First-principles data

DFT (LDA) gives AlSb [F-43m] a mean linear thermal expansion coefficient at 300 K of 3.926 10⁻⁶/K, a mean Grüneisen parameter at 300 K of 0.502, a heat capacity at constant pressure at 300 K of 45.50 J/(mol K) and an entropy at 298.15 K of 65.72 J/(mol K). Measurements on it find a linear thermal expansion coefficient of 4.2 10⁻⁶/K (300 K), a Grüneisen parameter of 0.6 (high-temperature value, thermal expansion), a heat capacity of 48.4 J/(mol K) (zincblende) and a standard entropy of 64.9 J/(mol K) (cubic, 298 K).